formula, source, unit cell volume [Å³]
"Ba2InSbTe5 (Pnma, 36 atoms per cell, 153 K, X-ray diffraction)", measured, 1272
"Ba3Si4P6 (P21/m, 26 atoms per cell, diffraction)", measured, 623.8
"TlHg5Cl11 (C2/m, 34 atoms per cell, diffraction)", measured, 940.7
"HgP14Pb (Pnma, Z = 4, diffraction)", measured, 1361